Calculated properties

MoP (10-10)/Rh (111) stack; r2SCAN+rVV10; work of separation: 4.64 J/m²; shortest nearest-neighbor distance across the interface: 2.24 Å; contact potential difference Φ(film) − Φ(substrate): 0.220 eV
MgCr2F12 [R-3, rhombohedral]; r2SCAN+rVV10; interlayer sliding barrier: 1.40 meV Å⁻²; interlayer sliding barrier (at the harder gap if there are two): 1.40 meV Å⁻²
rutile titania, nitrogen at an interstitial site; DD-RSH-CAM; ε(−1/−3) − E_v: 3.27 eV; E_c − ε(−1/−3): 0.80 eV
Sr2Cu2ZrSe5 [C2/m, monoclinic], at 300 kelvin; DFT-r2SCAN; median free path ℓ of the phonons that carry heat: 8.1 nm; median group velocity of heat-carrying phonons: 1.9 km/s; median relaxation time of heat-carrying phonons: 3.9 ps
Fm-3m Co2MnSi(110) on Fm-3m BaO(100); r2SCAN+rVV10 with HSE06 band edges (remark: this method failed a lab check: a barrier's change between two metals on one substrate); Φ_Bn: 1.09 eV; Φ_Bp: 2.14 eV
MgZnS2 [P-4m2, tetragonal]; r2SCANh; enthalpy of formation: -1.3 eV per atom
BaCdSi [P4/nmm]; r2SCAN+rVV10; theoretical density: 5.50 g/cm3; energy relative to competing phases: 45 meV/atom; atomisation energy per atom: 3.20 eV per atom; DOS at the Fermi level: 0.10 per eV per atom
orthorhombic Nd2TiO5; DFT-r2SCAN; electric field gradient V_zz at Ti: -5.17 ×10²¹ V/m²; asymmetry parameter of the electric field gradient at Ti: 0.24; Ti quadrupolar coupling constant C_Q (absolute value): 30.9 MHz; highest nuclear quadrupole resonance frequency of titanium: 6.58 MHz
Ag3Cl4F2 [Imm2]; r2SCAN+D3(BJ); mean density of states in a window of roughly ±0.4 eV centred on E_F: 0.639 states/eV per atom
WCoPt [Imm2, orthorhombic], +2% uniaxial deformation along [010]; DFT-r2SCAN; frequency of the lowest Γ-point optical mode (negative values denote imaginary frequencies): 116.7 cm^-1
LaPtIn2 [Cmcm, orthorhombic]; DFT-r2SCAN; imaginary part of the interband dielectric function at 0.5 eV: 53; imaginary part of the interband dielectric function at 0.75 eV: 34; imaginary part of the interband dielectric function at 1 eV: 22; imaginary part of the interband dielectric function at 1.25 eV: 17; imaginary part of the interband dielectric function at 1.5 eV: 17; imaginary part of the interband dielectric function at 2 eV: 16
Sr2TeS [P4/mmm, tetragonal]; r2SCAN+rVV10; shear modulus of elasticity: 28.0 GPa; elastic modulus (E): 69.0 GPa; transverse contraction ratio: 0.23; theoretical density: 4.29 g/cm3; B: 42.9 GPa; A^U: 0.79
Ca4Zn3FeSi8O24 [P1, triclinic]; r2SCAN+U; C45: 0.9 GPa; C46: 0.8 GPa; C56: 5.1 GPa
WMo2Br12 [P-31m, trigonal]; r2SCAN+U+rVV10; atomic volume: 29 Å3/atom
4H hexagonal elemental silver, +1.2% uniaxial deformation along [11-20]; DFT-HSE06; atomic volume: 18 Å3/atom; vs experiment: unstrained Ag (P63/mmc): volume 18.04 Å³/atom (diffraction)
Ir4Ni [R-3m]; DFT-PBEsol; frequency of the lowest Γ-point optical mode (negative values denote imaginary frequencies): 69.87 cm^-1
KNa(O2)3 [P-1]; DFT-r2SCAN; electron effective mass m_n* (density of states): 9.0 mₑ; N_c at room temperature: 6.8e+20 per cm³; energy of the next same-spin conduction band above the lowest conduction band: 0.26 eV; hole effective mass: 3.6 mₑ; valence band DOS mass: 9.2 mₑ; hole effective density of states (Nv) at room temperature: 7e+20 per cm³
ZnSiAsP [I212121, orthorhombic], arsenic vacancy defect, defect formation energy minimized over growth conditions; r2SCAN with HSE06 band edges; formation energy with the Fermi level at midgap: 2.44 eV
Rb3LiNp2S6 [C2/m, monoclinic]; DFT-HSE06; calculated VBM–CBM gap: 2.5 eV
PdCuAs [I4mm]; DFT-r2SCAN; imaginary part of the interband dielectric function at 0.5 eV: 25; imaginary part of the interband dielectric function at 0.75 eV: 22; imaginary part of the interband dielectric function at 1 eV: 25; imaginary part of the interband dielectric function at 1.25 eV: 18; imaginary part of the interband dielectric function at 1.5 eV: 13; imaginary part of the interband dielectric function at 2 eV: 17
Ba6AmO8 [Fm-3m]; DFT-r2SCAN; enthalpy of formation: -2.8 eV per atom
Na9Li4Fe3Zr3Ti5O27 [P3, trigonal]; HSE06, on the structure from r2SCAN, of the electrons alone, at long wavelengths; n_HSE06: 1.968; birefringence at the HSE06 level: 0.231
C12H14AgF6N6Sb [C2/c, monoclinic]; r2SCAN+rVV10; E_above_hull: 241 meV/atom; atomisation energy per atom: 4.61 eV per atom; theoretical density: 2.52 g/cm3; energy of formation including the spin-orbit interaction: -0.480 eV per atom
rhombohedral BiAlO3 [R3c]; DFT-r2SCAN (remark: signs depend on the cell's orientation); electronic contribution to the Pockels coefficient r51: 1.25 pm/V; electronic contribution to the Pockels coefficient r33: 0.30 pm/V; electronic contribution to the Pockels coefficient r13: 1.19 pm/V; electronic contribution to the Pockels coefficient r22: 0.73 pm/V